Simulation summary

compound, symmetry, method, "κl,avg (300 K) [W/(m K)]", phonon thermal conductivity perpendicular to the c-axis at 300 K [W/(m K)], phonon thermal conductivity along the c-axis at 300 K [W/(m K)], Tr(κL)/3 at 300 K with zero isotopic mass variance [W/(m K)], experiment
tetragonal germanium dioxide, No. 141, r2SCAN, 36.72, 37.62, 34.92, 37.95, "GeO2 (P42/mnm): thermal conductivity 52.9 W/(m K) (film, 1100 nm, along c, 300 K, time-domain thermoreflectance)"